We ran DFT (PBEsol) on Fe$_{4}$Ir (No. 87) (-2.4% biaxial strain in the (100) plane) and found that its calculated bandgap is 0.00 eV. When MgCo$_{2}$ (No. 227) (spins tetrahedral) is calculated with WC, the calculated bandgap is 0.00 eV. We ran revM11 on Cd3HgS4 (P-43m) and found that its calculated bandgap is 6.10 eV. When ZrSn$_{2}$O$_{6}$ (No. 12) is calculated with DD-r2SCANH with spin-orbit coupling, the calculated bandgap is 5.12 eV. We ran N12 on hexagonal-diamond germanium (+1.5% shear strain between [0001] and [1-100]) and found that its calculated bandgap is 0.00 eV. We ran DFT (PBEsol) on Zr$_{2}$Mo$_{2}$CN$_{3}$ (No. 44) (-0.5% uniaxial strain along [010]) and found that its calculated bandgap is 0.00 eV. We ran HSE06 hybrid DFT on Rb2GaB5O10·4H2O (C2221) and found that its calculated bandgap is 6.88 eV. When Ba$_{3}$PtO$_{4}$ (No. 139) is calculated with BEEF-vdW, the calculated bandgap is 1.96 eV. When TaW (Cmme) is calculated with r2SCAN meta-GGA, the calculated bandgap is 0.00 eV. We ran HSE06 hybrid DFT on Si$_{13}$As$_{9}$ (No. 12) and found that its calculated bandgap is 1.56 eV. We ran r2SCAN+D3(BJ) on PbH$_{3}$Br (No. 36) (at 7.5 GPa) and found that its calculated bandgap is 3.10 eV. We ran r2SCAN meta-GGA on NaRhUS$_{3}$ (No. 63) and found that its calculated bandgap is 0.00 eV. We ran r2SCAN meta-GGA on AcWO4Br (C2/m) and found that its calculated bandgap is 3.32 eV. We ran HISS+SOC on SrLaAg2Sn2 (P-3m1) and found that its calculated bandgap is 0.00 eV. We ran r2SCAN+rVV10 on NaTl$_{2}$PaTe$_{4}$ (No. 10) and found that its calculated bandgap is 0.44 eV. When LiGdMnO$_{3}$ (No. 63) is calculated with HSE06 hybrid DFT, the calculated bandgap is 1.04 eV. We ran r2SCAN meta-GGA on La$_{11}$Mg$_{9}$Pd$_{4}$ (No. 65) and found that its calculated bandgap is 0.00 eV. We ran HSE06 hybrid DFT on magnesium nitride (No. 167) and found that its calculated bandgap is 2.35 eV. When Mg3N2 (Ia-3) is measured, the band gap is 2.8 eV. When NbBSe (No. 166) (-0.75% uniaxial strain along [1-100]) is calculated with r2SCAN+rVV10, the calculated bandgap is 0.00 eV. When a (100) slab of SrInP (No. 129) (8.6 Å film) is calculated with TM, the calculated bandgap is 0.00 eV. When Mn3VBr8 (R-3m) is calculated with HSE06 hybrid DFT, the calculated bandgap is 3.78 eV. When Mn$_{13}$Cr$_{3}$O$_{32}$ (No. 12) is calculated with HSE06 hybrid DFT, the calculated bandgap is 2.12 eV. We ran PBE0-1/3 on NaScAs$_{2}$O$_{7}$ (No. 5) (+2% biaxial strain in the (001) plane, other dimensions held) and found that its calculated bandgap is 7.25 eV. We ran HSE06+D3 on Mn5S8 (F-43m) and found that its calculated bandgap is 0.00 eV.